First-principles data

- Be8BCl3F16 [P2]: r2SCAN net magnetization 0.00 μB per atom
- monoclinic F6 Ga2 Mn1 [C2/c]: r²SCAN+U net magnetization 0.00 μB per atom
- orthorhombic yttrium borate [Pnma]: HSE06 net magnetization 0.00 μB per atom
- cubic Al1 Cr1 Ru1 Ti1 [F-43m]: r2SCAN net magnetization 0.75 μB per atom
- CaCo2(PO4)2 [P-1]: r²SCAN+U net magnetization 0.00 μB per atom
- hexagonal Bi2 O9 Si3 [P6$_3$/m]: r2SCAN net magnetization 0.00 μB per atom
- rhombohedral Co3 Ir1 Nb1 Ta1 [R3m]: r2SCAN net magnetization 0.82 μB per atom
- AgVP2Se6 [P1]: r²SCAN+rVV10 net magnetization 0.20 μB per atom; vs experiment: AgVP2Se6 (C2): saturation moment per atom = 0.15 μB (isothermal magnetization)